First-principles data

Task: estimate the SevenNet-l3i5 (machine-learned potential) result for Fe2 Mn3 Ni2 (space group R3m) (remark: without LO-TO splitting).
Answer: highest optical phonon frequency at Γ 374 cm-1

Q: What does PBEsol give for Pt5 V3 (space group P4/mmm) (remark: without LO-TO splitting)?
A: The highest optical phonon frequency at Γ is 316 cm-1.

Q: What does r2SCANh give for YBeTaO5 (space group C2/c) (remark: without LO-TO splitting)?
A: The highest optical phonon frequency at Γ is 946 cm-1.

Q: What does r²SCAN give for Al1 Cu1 Ni2 (space group I4/mmm) ((001) biaxial strain, ε = -0.5%) (remark: without LO-TO splitting)?
A: The highest optical phonon frequency at Γ is 337 cm-1.

Q: What does PBEsol give for La2Co2Ge (space group R-3m) (remark: without LO-TO splitting)?
A: The highest optical phonon frequency at Γ is 283 cm-1.

Task: estimate the r²SCAN result for Cs3 Li2 P2 Rb1 (space group Pm) (uniaxial ε_[100] = +3%, ε_⊥ = 0) (remark: without LO-TO splitting).
Answer: highest optical phonon frequency at Γ 495 cm-1

Task: estimate the r2SCAN+D3(BJ) result for ceria (CeO2) (space group Fm-3m) (+3% shear strain between [001] and [110]) (remark: without LO-TO splitting).
Answer: highest optical phonon frequency at Γ 442 cm-1
Experiment gives unstrained CeO2 (fluorite, Fm-3m) a highest zone-centre phonon of 465 cm⁻¹.

Q: What does r²SCAN give for Ba3 Ge1 O5 (space group P4/ncc) (remark: without LO-TO splitting)?
A: The highest optical phonon frequency at Γ is 768 cm-1.

Q: What does PET-OMat-S (machine-learned potential) give for C1 Si1 Sn2 (space group P3m1) (-1% [0001] uniaxial strain) (remark: without LO-TO splitting)?
A: The highest optical phonon frequency at Γ is 507 cm-1.

Q: What does r²SCAN give for Cd1 Ir2 Sn2 (space group P-3m1) ((0001) biaxial strain, ε = +3%) (remark: without LO-TO splitting)?
A: The highest optical phonon frequency at Γ is 206 cm-1.

Task: estimate the HSE06 result for Ag2 Au1 Mn1 S4 (space group I-42m) (remark: without LO-TO splitting).
Answer: highest optical phonon frequency at Γ 327 cm-1

Task: estimate the r²SCAN result for Ba2CaGa2O6 (space group I4/mmm) (remark: has imaginary modes; without LO-TO splitting).
Answer: highest optical phonon frequency at Γ 565 cm-1

Task: estimate the PBEsol result for Au1 Sc2 (space group I4/mmm) (remark: without LO-TO splitting).
Answer: highest optical phonon frequency at Γ 215 cm-1

Task: estimate the HSE06 result for Mg1 Se3 Te1 Zn3 (space group P3m1) ((11-20) biaxial strain, ε = +0.5%) (remark: without LO-TO splitting).
Answer: highest optical phonon frequency at Γ 301 cm-1

Task: estimate the PET-OMAD-S (machine-learned potential) result for Ag2 Ge2 La1 Sr1 (space group P-3m1) (remark: doubtful: it relaxed to a cell whose proportions differ from the given one's by over 8%; without LO-TO splitting).
Answer: highest optical phonon frequency at Γ 180 cm-1

Task: estimate the r2SCAN+rVV10 result for hexagonal graphite (carbon) (remark: without LO-TO splitting).
Answer: highest optical phonon frequency at Γ 1598 cm-1
Measurements on it find a highest zone-centre phonon of 1338 cm⁻¹ (polycrystal, UV Raman).

Task: estimate the SevenNet-l3i5 (machine-learned potential) result for HgBi2F8 (space group C2/m) (remark: without LO-TO splitting).
Answer: highest optical phonon frequency at Γ 506 cm-1

Task: estimate the PBEsol result for Mg2Sc2MoWO8 (space group C2/m) (-0.75% uniaxial strain along [010]) (remark: not the ground state; without LO-TO splitting).
Answer: highest optical phonon frequency at Γ 663 cm-1

Q: What does r²SCAN give for c-titanium disulfide (remark: has imaginary modes; without LO-TO splitting)?
A: The highest optical phonon frequency at Γ is 382 cm-1.

Task: estimate the r2SCAN+rVV10 result for aluminum monotelluride (space group Fmm2) (remark: has imaginary modes; without LO-TO splitting).
Answer: highest optical phonon frequency at Γ 438 cm-1

Q: What does r²SCAN give for C3 Ga2 Sc1 Zr6 (space group C2/m) (remark: without LO-TO splitting)?
A: The highest optical phonon frequency at Γ is 583 cm-1.

Task: estimate the r²SCAN result for Ba3 Cu2 O5 Sc2 Se2 (space group I4/mmm) (remark: without LO-TO splitting).
Answer: highest optical phonon frequency at Γ 720 cm-1

Task: estimate the PBEsol+SOC result for P1 Rh1 Zr1 (space group F-43m) (remark: without LO-TO splitting).
Answer: highest optical phonon frequency at Γ 258 cm-1

Task: estimate the PBEsol result for Ag1 Al7 (space group Cmmm) (remark: without LO-TO splitting).
Answer: highest optical phonon frequency at Γ 327 cm-1